First-principles data

In experiments on GaS (P63/mmc), the volume is 21.57 Å³/atom (diffraction). DFT-LDA predicts that gallium(II) sulfide (Fmm2) has a cell volume per atom of 20.9 A^3/atom.
r2SCAN meta-GGA predicts that Ag2InSeS2 (Cc) has a cell volume per atom of 24.9 A^3/atom.